Simulation summary

AgAl3As2Se2 (P-4m2) was studied in HSE06+D3, where its V/N equals 22.9 Å3/atom.
Within DFT-LDA, NbCo2Zn (Fm-3m) (remark: doubtful) is found to have a V/N of 12.1 Å3/atom.
A15 Nb3Ir (+1% uniaxial strain along [111]) was studied in r2SCAN meta-GGA, where its V/N equals 17.1 Å3/atom. Experimentally, unstrained Nb3Ir (Pm-3n) has a volume of 16.92 Å³/atom (diffraction).
Within r2SCAN meta-GGA, ScAlCO (P6_3mc) is found to have a V/N of 11.6 Å3/atom. Experimentally, ScAlCO (R-3m) has a volume of 11.55 Å³/atom (293 K, diffraction).
Within r2SCAN meta-GGA, Zr3Ti3Sn2 (P-3m1) (2 + 2 superlattice) is found to have a V/N of 20.2 Å3/atom.
Within r2SCAN meta-GGA, CaScSn (P4/nmm) is found to have a V/N of 28.6 Å3/atom.
Within rVV10, CGa4Br6O (R3m) (at 1 GPa) is found to have a V/N of 27.6 Å3/atom.
Within r2SCAN meta-GGA, Sc4CSeS2 (P2/m) is found to have a V/N of 17.2 Å3/atom.
Within PET-OMAD-S (machine-learned potential), Mg3HgS4 (P-43m) is found to have a V/N of 23.1 Å3/atom.
W2SiB2 (P4/mbm) was studied in r2SCAN meta-GGA, where its V/N equals 10.5 Å3/atom.
Within r2SCAN meta-GGA, Cu2FeGeSe4 (I-42m) is found to have a V/N of 21.6 Å3/atom.
Within r2SCAN+rVV10, BaCaTe2 (R-3m) is found to have a V/N of 37.3 Å3/atom.
C12H12O4 (C2/m) was studied in rVV10, where its V/N equals 8.5 Å3/atom. As measured, it has a volume of 9.20 Å³/atom (293 K, diffraction).
Within r2SCAN meta-GGA, Hf4ZrTiN4O6 (Cm) (at 4 GPa) is found to have a V/N of 13.3 Å3/atom.
Within r2SCAN meta-GGA, Na4WO5 (P2_1/c) is found to have a V/N of 11.8 Å3/atom.
BaRh2GaAs (I4mm) was studied in r2SCAN+D3(BJ)-ATM+SOC, where its V/N equals 21.0 Å3/atom.